Computed values

yttrium orthoaluminate (YAlO₃) (space group Pnma, #62), P = 9 GPa by r2SCAN => lowest optical phonon at the zone centre (negative if imaginary) 138.8 cm⁻¹, mean electronic relative permittivity 3.854, long-wavelength refractive index (mean over directions) 1.963 [experimental value: YAlO3 (Pnma) at ambient pressure: refractive index 1.97 (mean index); YAlO3 (orthorhombic distorted perovskite (Pbnm), Pnma) at ambient pressure: electronic permittivity 3.7 (single crystal, along c, 300 K, spectroscopic ellipsometry)]
Sc2FeAl4Ga2 (space group I4/mmm) by PBEsol => lowest optical phonon at the zone centre (negative if imaginary) 83.64 cm⁻¹
MgHg3ZnS5 (space group R3m) by r2SCAN => lowest optical phonon at the zone centre (negative if imaginary) 18.24 cm⁻¹
Cs₅F₄I (space group C2/m, #12) by r2SCAN+D4 => lowest optical phonon at the zone centre (negative if imaginary) 28.29 cm⁻¹, mean electronic relative permittivity 2.400, long-wavelength refractive index (mean over directions) 1.549